DFT results

LiZn(CO3)(OH) (Pmn2_1), hydrogen monovacancy by r²SCAN with HSE06 band edges -> number of unpaired electrons in the +1 charge state 0.00, number of unpaired electrons in the 0 charge state 1, number of unpaired electrons in the -1 charge state 0.00
Ba2 Mo2 N5 (C2/m) by DFT (r2SCAN) -> closest Mo–N contact distance 1.76 Å, closest Ba–N contact distance 2.64 Å
Ca1 Ge1 Sr1 (Pnma) by DFT (r2SCAN) -> elastic stiffness C11 63.9 GPa, elastic stiffness C12 17.5 GPa, elastic stiffness C13 19.3 GPa, elastic stiffness C22 70.3 GPa, elastic stiffness C23 28.5 GPa, elastic stiffness C33 61.1 GPa
Nb5V2Mo5 (C2/m) by DFT (r2SCAN) -> avg. Bader charge (Nb) 0.37 e, avg. Bader charge (V) 0.53 e, avg. Bader charge (Mo) -0.58 e
Ru3 Sb2 Ti2 (R3m) by GLLB-SC -> direction-averaged hole mass m_h (harmonic mean) 0.624 m₀
Ca1 Cs2 F12 Pd3 (R-3m) by DFT (r2SCAN) -> partial DOS of Ca 3d states at E_F per eV and Ca atom 0.005, partial DOS of Pd 4d states at E_F per eV and Pd atom 0.19, partial DOS of F 2p states at E_F per eV and F atom 0.032
Au1 Ba1 Pd1 Zn1 (R3m) by DFT (r2SCAN) -> number of electrons in occupied 5p states per Ba atom 6.0, DOS-weighted average of E − E_F over occupied Ba 5p states -13.83 eV, number of electrons in occupied 4d states per Pd atom 9.6, DOS-weighted average of E − E_F over occupied Pd 4d states -2.68 eV, number of electrons in occupied 5d states per Au atom 9.8, DOS-weighted average of E − E_F over occupied Au 5d states -4.72 eV
Br1 H1 Hg1 (P1) by DFT-PBEsol -> relative permittivity ε_r (electronic contribution, averaged over directions) 3.932, orientationally averaged refractive index in the long-wavelength limit 1.983
As2O5 (P212121), Si on As's site, site 4a at 0.12 0.03 0.28 by r²SCAN with HSE06 band edges (remark: further charges may be stable) -> zero-phonon line for electron capture in charge state 0 2.49 eV, relaxation energy for electron capture in charge state 0 1.23 eV, mean phonon energy E_ph for capture of an electron by the 0 charge state 73 meV, Huang–Rhys factor S (lower bound, electron capture, q = 0) 16.9, classical barrier for nonradiative electron capture in the 0 charge state 0.32 eV, PL band maximum ħω_max for radiative capture of a CBM electron in charge state 0 1.26 eV
Mg6 O8 Si1 (Fm-3m) by r²SCAN+rVV10 -> K_0 161 GPa
Cl6 K1 Na1 Re1 (P-31c) by r²SCAN+rVV10 -> formation energy relative to the convex hull 45 meV atom⁻¹, cohesion energy 3.51 eV per atom, crystal density 3.05 g/cm3, formation energy with SOC -1.514 eV per atom
Nb1 Sb1 Sn1 (Fmmm) by DFT (r2SCAN) -> calculated band-gap energy (incl. SOC) 0.00 eV
ordered Hg0.2Cd0.8Te (I-4) by G0W0 from r²SCAN -> calculated fundamental band gap from G₀W₀ 1.38 eV [measured: Hg0.2Cd0.8Te (alloy, F-43m): band gap = 1.05 eV (300 K, optical transmission)]
Al6 Pd4 Sr1 (P-6m2) by DFT (r2SCAN) -> formation energy from the elements -0.7 eV per atom
Ag1 Bi1 Br6 Fr2 (Fm-3m) by r²SCAN+rVV10 -> formation energy relative to the convex hull 0.0 meV atom⁻¹, crystal density 5.77 g/cm3, formation energy with SOC -1.251 eV per atom
ordered Sc0.5Ga0.5N (P3m1), pressurized to 6 GPa by DFT (LDA) (remark: doubtful) -> direction-averaged hole mass m_h (harmonic mean) 1.396 m₀
Zn3O2 (R-3m) by DFT (r2SCAN) -> formation energy from the elements -1.1 eV per atom
Mn2FeAl3 (P4/mmm), no spin by DFT (r2SCAN) -> V/N 12 Å³/atom
Ge1 N2 S1 Ti4 (P-6m2) by DFT (r2SCAN) -> reflectance at a wavelength of 450 nm 47 %, reflectance at a wavelength of 550 nm 58 %, reflectance at a wavelength of 633 nm 59 %, reflectance at a wavelength of 650 nm 59 %
Er3Si5 on top of Si(111), with interfacial W by r²SCAN with HSE06 band edges (remark: this method failed its lab check; 4f levels left out) -> Schottky barrier height for electrons 0.36 eV, Schottky barrier height for holes 0.76 eV
Ba1 La1 O6 Sr1 W1 (P-1) by r²SCAN+U -> closest W–O contact distance 1.93 Å, closest La–O contact distance 2.33 Å, closest Sr–O contact distance 2.53 Å, closest Ba–O contact distance 2.66 Å
Cu5 P1 Sn1 (P4/mmm) by DFT (r2SCAN) -> K_0 127 GPa
Ba1 Sb3 (C2/m) by r²SCAN+rVV10 -> rms displacement u_rms of Ba along [100] at T = 298 K 0.107 Å, b-axis RMS displacement of Ba at 298 K 0.126 Å, root-mean-square displacement of barium along the c axis at 298 K 0.118 Å, rms displacement u_rms of Sb along [100] at T = 298 K 0.124 Å, b-axis RMS displacement of Sb at 298 K 0.118 Å, root-mean-square displacement of antimony along the c axis at 298 K 0.120 Å
Al3 Np1 (Pm-3m), uniaxial strain ε = +4.5% along [110] by DFT (LDA) (remark: not the ground state) -> total magnetic moment per atom 0.9 μ_B/atom
Ca2 O6 Pt1 Sc1 (P2_1/c) by DFT (r2SCAN) -> average Bader volume of Ca 11.5 Å³, average Bader volume of Pt 11.5 Å³, average Bader volume of Sc 8.1 Å³, average Bader volume of O 12.8 Å³
Ca3Rh2Ga4 (C2/m) by DFT (r2SCAN) -> V/N 21 Å³/atom
ScCd3AlO6 (R3m), at 4 GPa by hybrid DFT (HSE06) -> relative volume change -2.709 %
Au1 Ge3 La2 (Fmmm) by DFT (r2SCAN) -> ρλ along the worst axis 39.1 ×10⁻¹⁶ Ω m²
Si0.22C0.18N0.21H0.39 glass (density 2.007 g/cm³) by r²SCAN+rVV10 (remark: a learned potential made the glass) -> electronic dielectric constant ε_el 3.71, static relative permittivity 5.75
Eu1 K1 O4 V1 (Cmcm) by DFT (r2SCAN) -> formation energy relative to the convex hull 42 meV atom⁻¹, cohesion energy 5.56 eV per atom, crystal density 4.53 g/cm3
Ti2Ge3 (Cmce) by DFT (r2SCAN) -> formation energy from the elements -0.4 eV per atom
Sb1 Sc1 Y1 (I4/mmm) by r²SCAN+rVV10 -> ρλ along the worst axis 35.3 ×10⁻¹⁶ Ω m², charge-current spin polarization P_j 22 %